At the r2SCAN meta-GGA level, SrYS2 (R-3m, rhombohedral) shows a CIE 1976 lightness of 49, an a* coordinate in CIELAB color space of 43, a CIELAB b* (+ yellow, − blue) of 40 and a C* of 59.

At the r2SCAN meta-GGA level, Sr2RhAg (P21/m, monoclinic) shows a stiffness coefficient c44 of 22.8 GPa, a stiffness coefficient c55 of 18.0 GPa, a stiffness coefficient c66 of 23.9 GPa, a stiffness coefficient c15 of 2.0 GPa, a stiffness coefficient c25 of -1.2 GPa and a stiffness coefficient c35 of -2.2 GPa.

According to r2SCAN meta-GGA, Ga8SbAs7 (F-43m, cubic) (T = 600 K) has a median free path of the heat carriers of 110 nm, a median phonon group velocity (heat-carrying modes) of 2.5 km s⁻¹ and a κ-weighted median phonon relaxation time of 37 ps.

According to r2SCAN meta-GGA, the SrTm2O4(100) surface (Pnma, orthorhombic) (outermost layer half a plane of Sr, subsurface O, from the bulk band edges) (remark: 4f levels left out) has a surface ionization energy of 3.6 eV.

At the r2SCAN meta-GGA level, Ca2NiRhN2 (Pmmm, orthorhombic) shows an unscreened Drude plasma frequency ħω_p of 4.98 eV, a lowest unscreened intraband plasma energy over electric-field directions of 1.37 eV, a lowest plasmon excitation energy of 7.65 eV, a −ε′/ε″ (633 nm) of 0.30 and an α_s (opaque sample) of 45 %.

Measurements on CsCuHfS3 (Cmcm) find a band gap of 1.7 eV (powder, diffuse reflectance). At the HSE06 hybrid DFT level, CsCuHfS3 (Cmcm) shows a computed minimum direct band gap of 1.67 eV and a computed band-gap energy (incl. SOC) of 1.67 eV.

At the r2SCAN+rVV10 level, RbHf2TaN4 (P-6m2, hexagonal) shows a shear modulus G of 110 GPa and a Young's modulus of elasticity of 275 GPa.

At the r2SCAN+U level, KCuHfF7 (Cmcm) shows a number of electrons in occupied 2p states per F atom of 5.6 and a normalized first moment of the occupied F 2p projected density of states about the VBM of -2.67 eV.

At the r2SCAN meta-GGA level, Y6Si5 (Ibam, orthorhombic) shows a volume per atom of 24 Å³ per atom.

According to rMS-RPBEl, Mo3B2 (P4/mbm, tetragonal) has an electronic density of states near the Fermi level (within about 0.4 eV) of 0.509 states/eV per atom.

According to r2SCAN+rVV10, the CaF2-type NiSi2(111)/trigonal SnSe2(0001) interface has a closest atomic contact across the interface of 2.34 Å and an interfacial dipole energy of -0.55 eV.

At the r2SCAN meta-GGA level, La2Rh4AuSn3 (P-4m2, tetragonal) shows a mean Bader effective charge Q_B of La of 1.63 e, a mean Bader effective charge Q_B of Rh of -0.85 e, a mean Bader effective charge Q_B of Au of -0.67 e and a mean Bader effective charge Q_B of Sn of 0.26 e.

According to GGA-PBEsol, CsRbMg2P2 (P4mm, tetragonal) has a computed band gap of 1.5 eV.

According to PET-MAD-S 1.6 (machine-learned potential), CsNaH2I4 (I422, tetragonal) has a volume per atom of 37 Å³ per atom.

According to r2SCAN meta-GGA, Na2TaBiO6 (R3, rhombohedral) has a ΔE_f of -2.0 eV/atom.

At the r2SCAN meta-GGA level, the Zr6Ru7Al16(111) surface (Fm-3m, cubic) (outermost layer half a plane of Zr, subsurface 3 Al) shows a work function of 3.8 eV.